DFT results

ordered Cd0.5Hg0.5S (P3m1, no. 156), at 4 gigapascals by PET-OMAD-S (machine-learned potential) → atomic volume 23.6 Å³ per atom
alpha-LaC2 by PET-OMat-S (machine-learned potential) → atomic volume 17.1 Å³ per atom [experiment: volume = 16.95 Å³/atom (diffraction)]
Lu2PS (P4/mmm, no. 123) by r²SCAN → atomic volume 20.1 Å³ per atom
NaYS2 (R-3m, no. 166) by r2SCAN+rVV10 → atomic volume 22.3 Å³ per atom [experiment: volume = 22.49 Å³/atom (302 K, diffraction)]
CaNiCo3O8 (R-3m) by r2SCAN+U → atomic volume 12.0 Å³ per atom
TaAs (Fdd2, no. 43) by PET-OMAD-S (machine-learned potential) → atomic volume 17.1 Å³ per atom
half-Heusler TiPtGe, at 12 gigapascals by PET-OMAD-S (machine-learned potential) → atomic volume 16.2 Å³ per atom
HfTiC (R3m, no. 160) by LDA → atomic volume 14.0 Å³ per atom
ordered InP0.5As0.5 (P-4m2, no. 115) by PBE+D4 → atomic volume 27.0 Å³ per atom
AlCu (R-3m, no. 166) by MACE-MPA-0 (machine-learned potential) → atomic volume 13.7 Å³ per atom [experiment: AlCu (C2/m): volume = 14.03 Å³/atom (diffraction)]
MnCoB (P4/mbm, no. 127), ISPIN = 1 by r²SCAN → atomic volume 8.4 Å³ per atom
CsCaLaTe3 (Cmcm, no. 63) by GGA-PBE → atomic volume 45.3 Å³ per atom
La3Au (P4/mmm, no. 123) by r²SCAN → atomic volume 31.8 Å³ per atom
HfSnTiN3 (I4mm, no. 107) by GGA-PBEsol → atomic volume 11.6 Å³ per atom
RbNa2Be3Sb3 (P-62m, no. 189) by HSEsol → atomic volume 25.3 Å³ per atom
MgNi4P2 (P42/mnm, no. 136) by r²SCAN → atomic volume 12.0 Å³ per atom